Crystal & Space group & System & Method & Remark & Result & experiment \\
\hline
SnGeAs2 & Ima2 & - & HSE06 hybrid DFT & - & theoretical band gap with SOC 0.00 eV & - \\
monoclinic Zn8AuSb16F63 & Cm, monoclinic & - & HSE06 hybrid DFT & - & theoretical band gap with SOC 2.99 eV & - \\
tetragonal Hf2PdGa & P4/mmm, tetragonal & - & r2SCAN meta-GGA & - & theoretical band gap with SOC 0.00 eV & - \\
monoclinic Cd31SnSe24S8 & Cm, monoclinic & - & HSEsol & - & theoretical band gap with SOC 0.95 eV & - \\
hexagonal HfV6Ge6 & P6/mmm, hexagonal & - & r2SCAN meta-GGA & - & theoretical band gap with SOC 0.00 eV & - \\
Cu2SiSe0.312S2.688 & Cc, monoclinic & disordered solid solution & HSE06 hybrid DFT & - & theoretical band gap with SOC 2.32 eV; theoretical band gap bowing parameter 0.19 eV & - \\
ScZrTe3 & C2/m & - & r²SCAN+rVV10 & - & theoretical band gap with SOC 0.00 eV & - \\
ZnSn0.875Ge0.125P2 & I-42d & random alloy & HSE06 hybrid DFT & - & theoretical band gap with SOC 1.67 eV & - \\
PbMg7PdSn15O40 & Pm & - & HSE06 hybrid DFT & - & theoretical band gap with SOC 1.78 eV; crystal density 5.75 g/cm^3; energy above the convex hull of competing phases 67 meV/atom & - \\
triclinic Ag3AuTe2 & P-1, triclinic & - & HSE06 hybrid DFT & - & theoretical band gap with SOC 0.00 eV & Ag3AuTe2 (cubic petzite, I4132): band gap = 0.58 eV (powder, 300 K, UV-Vis-NIR diffuse reflectance) \\
BaAg2BiP & P4/nmm & - & HSE06 hybrid DFT & - & theoretical band gap with SOC 0.00 eV & - \\
monoclinic Ca2BiPdO6 & P21/c, monoclinic & - & HSE06 hybrid DFT & - & theoretical band gap with SOC 0.00 eV & - \\
Zr(Se1−xOx)2 (x = 0.0305) & P-3m1, trigonal & disordered solid solution & HSE06 hybrid DFT & The cell didn't keep the structure that is given, since its atoms moved up to 0.9 Å from their sites, so its values are those of a distorted form & theoretical band gap with SOC 0.92 eV; theoretical min. direct Eg (sampled k-points) 2.17 eV & - \\
tetragonal LaNi2BiSb & P4/nmm, tetragonal & - & r2SCAN meta-GGA & - & theoretical band gap with SOC 0.00 eV & - \\
BaSixGe1−xO3 (x = 0.25) & P212121, orthorhombic & disordered solid solution & HSE06 hybrid DFT & - & theoretical band gap with SOC 5.57 eV; theoretical smallest direct band-gap energy Eg,dir 5.80 eV; theoretical band gap bowing parameter 0.81 eV & - \\
tetragonal Y2Pt4InGe3 & P-4m2, tetragonal & - & r2SCAN meta-GGA & - & theoretical band gap with SOC 0.00 eV & - \\